DFT results

We ran r2SCAN+D4, harmonic, at constant volume on AlTeBr3Cl4 (space group P213) and found that its harmonic heat capacity at 298 K by r2SCAN is 207.9 J/(mol K).
When LiBaSb (space group P63/mmc) is calculated with PBEsol, the entropy at 298.15 K is 120.51 J/(mol K).
When SnTe (Fm-3m) at ambient pressure is measured, the heat capacity is 12.422 cal/(mol K) (298 K) and the standard entropy is 101 J/(mol K) (298 K). When SnTe (cubic, Fm-3m) at ambient pressure is measured, the linear thermal expansion coefficient is 21 10⁻⁶/K (270 K). When rock-salt tin monotelluride (SnTe) (at 1.5 GPa) is calculated with PET-OMAD-S (machine-learned potential), the mean linear thermal expansion coefficient at 300 K is 15.23 10⁻⁶/K, the mean Grüneisen parameter at 300 K is 1.682, the heat capacity at constant pressure at 300 K is 50.24 J/(mol K) and the entropy at 298.15 K is 97.22 J/(mol K).
When behierite (tantalum orthoborate) (TaBO4) is calculated with PET-OMAD, quasi-harmonic to first order, at constant pressure (on a structure that the potential relaxed and DFT didn't), the heat capacity at constant pressure at 300 K by a learned potential is 91.8 J/(mol K).
We ran PBEsol on Zn2SeS (space group P-4m2) and found that its mean linear thermal expansion coefficient at 300 K is 6.849 10⁻⁶/K, its mean Grüneisen parameter at 300 K is 0.798, its heat capacity at constant pressure at 300 K is 92.88 J/(mol K) and its entropy at 298.15 K is 131.12 J/(mol K).
We ran r2SCAN, quasi-harmonic to first order, at constant pressure, with the electrons' part, if any on Sr2ZnO2Cl2 (space group I4/mmm) and found that its heat capacity at constant pressure at 300 K by r2SCAN is 163.1 J/(mol K).
When Ga2Se3 (monoclinic, Cc) is measured, the linear thermal expansion coefficient is 8.9 10⁻⁶/K. When Ga2Se3 (phase not stated) is measured, the heat capacity is 27.786 cal/(mol K) (298 K). When Ga2Se3 (α, F-43m) is measured, the standard entropy is 180 J/(mol K) (298 K). We ran PET-OMAD-S (machine-learned potential) on Ga2Se3 (digallium triselenide) (space group R-3c) and found that its lowest optical phonon at the zone centre (negative if imaginary) is 43.68 cm⁻¹, its mean linear thermal expansion coefficient at 300 K is 13.54 10⁻⁶/K, its mean Grüneisen parameter at 300 K is 1.563, its heat capacity at constant pressure at 300 K is 122.10 J/(mol K) and its entropy at 298.15 K is 194.55 J/(mol K).
When TiMoB4 (space group Immm) is calculated with PBEsol, harmonic, at constant volume, the harmonic heat capacity at 298 K by PBEsol is 92.4 J/(mol K).
In the lab, HfB2 (P6/mmm) shows a linear thermal expansion coefficient of 5.5 10⁻⁶/K (AlB2 type, 298 to 1273 K), a linear thermal expansion coefficient of 6.39 10⁻⁶/K (polycrystal, in the basal plane, 298 to 1023 K, high-temperature X-ray diffraction), a linear thermal expansion coefficient of 6.81 10⁻⁶/K (along c, 300 to 1000 K, X-ray diffraction) and a heat capacity of 49.44 J/(mol K) (295.76 K, zone-refined sample). When hexagonal hafnium diboride (HfB2) is calculated with PET-OMAD-S (machine-learned potential), the lowest optical phonon at the zone centre (negative if imaginary) is 417.0 cm⁻¹, the mean linear thermal expansion coefficient at 300 K is 5.080 10⁻⁶/K, the thermal expansion coefficient across the c axis at 300 K is 2.962 10⁻⁶/K, the thermal expansion coefficient along the c axis at 300 K is 9.316 10⁻⁶/K, the mean Grüneisen parameter at 300 K is 1.200 and the heat capacity at constant pressure at 300 K is 50.58 J/(mol K).
When Tl2Cd2Te3 (space group Cmc21) is calculated with PET-MAD, harmonic, at constant volume, on a structure that the potential relaxed and DFT didn't, the harmonic heat capacity at 298 K by a learned potential is 172.2 J/(mol K).
Measurements on MgSiO3 (R-3) find a linear thermal expansion coefficient of 8.13 10⁻⁶/K (298 to 876 K, X-ray cell volumes), a linear thermal expansion coefficient of 10 10⁻⁶/K (ilmenite, along c, 298 to 876 K), a heat capacity of 77 J/(mol K) (300 K, smoothed fit to three published calorimetric data sets) and a standard entropy of 53.7 J/(mol K) (298.15 K, thermal relaxation calorimetry). Measurements on MgSiO3 (Pbca) find a Grüneisen parameter of 1.05 (single crystal, 295 K). We ran PET-OMAD-S (machine-learned potential) on magnesium metasilicate ilmenite (MgSiO3) and found that its mean linear thermal expansion coefficient at 300 K is 6.787 10⁻⁶/K, its thermal expansion coefficient across the c axis at 300 K is 6.202 10⁻⁶/K, its thermal expansion coefficient along the c axis at 300 K is 7.959 10⁻⁶/K, its mean Grüneisen parameter at 300 K is 1.311, its heat capacity at constant pressure at 300 K is 81.00 J/(mol K) and its entropy at 298.15 K is 55.30 J/(mol K).
When In2GaN3 (space group P-3m1) is calculated with PBEsol, the lowest optical phonon at the zone centre (negative if imaginary) is 105.5 cm⁻¹, the mean linear thermal expansion coefficient at 300 K is 14.18 10⁻⁶/K, the thermal expansion coefficient across the c axis at 300 K is 15.02 10⁻⁶/K, the thermal expansion coefficient along the c axis at 300 K is 12.50 10⁻⁶/K, the mean Grüneisen parameter at 300 K is 2.680 and the heat capacity at constant pressure at 300 K is 130.62 J/(mol K).
When PbBrCl (lead chlorobromide) (space group F-43m) (temperature: 300) is calculated with PET-OMAD, anharmonic (SCPH), at 300 K (on a structure that the potential relaxed and DFT didn't), the volume at 300 K by SCPH in a learned potential is 30.82 Å³ per atom and the vibrational entropy at 300 K by SCPH in a learned potential is 148.8 J/(mol K).
When GaAlP2 (space group P3m1) is calculated with PET-OMAD-S (machine-learned potential), the lowest optical phonon at the zone centre (negative if imaginary) is 82.07 cm⁻¹, the mean linear thermal expansion coefficient at 300 K is 4.168 10⁻⁶/K, the thermal expansion coefficient across the c axis at 300 K is 5.322 10⁻⁶/K, the thermal expansion coefficient along the c axis at 300 K is 1.860 10⁻⁶/K, the mean Grüneisen parameter at 300 K is 0.571 and the heat capacity at constant pressure at 300 K is 85.60 J/(mol K).
When chalcopyrite silver aluminum disulfide (AgAlS2) is calculated with PBEsol, the lowest optical phonon at the zone centre (negative if imaginary) is 34.83 cm⁻¹, the mean linear thermal expansion coefficient at 300 K is 4.455 10⁻⁶/K, the mean Grüneisen parameter at 300 K is 0.565, the heat capacity at constant pressure at 300 K is 87.92 J/(mol K) and the entropy at 298.15 K is 124.68 J/(mol K).
As measured, IrTe2 (C2/m) has a Sommerfeld coefficient of 1.8 mJ/(mol K²) (at low temperatures, from the heat capacity, on a polycrystal). We ran PBEsol with the coupling to phonons on 1T-iridium ditelluride and found that its Sommerfeld coefficient γ is 7.22 mJ/(mol K²).
When Na2ZrGe2O7 (space group P-1) is calculated with PBEsol, quasi-harmonic to first order, at constant pressure, the heat capacity at constant pressure at 300 K by PBEsol is 235 J/(mol K).
When Na2Li2BaTe3 (space group P4mm) (element: Ba) is calculated with PBEsol, harmonic, the ratio of the lowest phonon gap's upper edge to its lower (1 if there is no gap) by PBEsol is 1.03, the zero-point energy by PBEsol is 27.6 meV per atom, the vibrational entropy at 298 K by PBEsol is 322.4 J/(mol K), the mean frequency of Ba's vibrations by PBEsol is 52 cm⁻¹, the mean force constant of Ba by PBEsol is 26 N/m and the root-mean-square displacement of Ba along one axis at 0 K by PBEsol is 0.0518 Å.
When Al3NAs2 (space group I-4m2) is calculated with PET-OMAD-S (machine-learned potential), the lowest optical phonon at the zone centre (negative if imaginary) is 84.04 cm⁻¹, the mean linear thermal expansion coefficient at 300 K is 7.712 10⁻⁶/K, the mean Grüneisen parameter at 300 K is 1.067, the heat capacity at constant pressure at 300 K is 126.48 J/(mol K) and the entropy at 298.15 K is 139.08 J/(mol K).
When PtSe2 (platinum(IV) selenide) (space group Fd-3m) is calculated with PBEsol, harmonic, the ratio of the lowest phonon gap's upper edge to its lower (1 if there is no gap) by PBEsol is 1.04, the zero-point energy by PBEsol is 30.4 meV per atom and the vibrational entropy at 298 K by PBEsol is 103.2 J/(mol K).
We ran PBEsol on MgZn3F8 (space group Immm) and found that its mean electronic relative permittivity is 2.410, its mean linear thermal expansion coefficient at 300 K is 8.215 10⁻⁶/K, its mean Grüneisen parameter at 300 K is 0.860, its heat capacity at constant pressure at 300 K is 258.1 J/(mol K), its entropy at 298.15 K is 283.7 J/(mol K) and its long-wavelength refractive index (mean over directions) is 1.552.
In experiments on GaSb (F-43m), the linear thermal expansion coefficient is 6.9 10⁻⁶/K (zincblende, 300 K), the Grüneisen parameter is 0.75 (high-temperature value, thermal expansion), the heat capacity is 11.6 cal/(mol K) (298 K, calorimetry) and the standard entropy is 77.4 J/(mol K) (298 K). When zinc-blende GaSb (space group F-43m) is calculated with PBEsol, the mean linear thermal expansion coefficient at 300 K is 6.458 10⁻⁶/K, the mean Grüneisen parameter at 300 K is 0.728, the heat capacity at constant pressure at 300 K is 47.80 J/(mol K) and the entropy at 298.15 K is 77.32 J/(mol K).
In experiments on ZrN (Fm-3m), the linear thermal expansion coefficient is 7.24 10⁻⁶/K (293 to 1373 K, 4.4% porosity), the heat capacity is 40.44 J/(mol K) (298.15 K) and the standard entropy is 38.9 J/(mol K) (cubic, 298 K). When cubic zirconium mononitride (ZrN) is calculated with PBEsol, the mean linear thermal expansion coefficient at 300 K is 6.099 10⁻⁶/K, the mean Grüneisen parameter at 300 K is 1.779, the heat capacity at constant pressure at 300 K is 39.92 J/(mol K) and the entropy at 298.15 K is 37.30 J/(mol K).
We ran PBEsol, harmonic, at constant volume on K2TeO3 (potassium tellurate(IV)) (space group P31m) and found that its harmonic heat capacity at 298 K by PBEsol is 129.6 J/(mol K).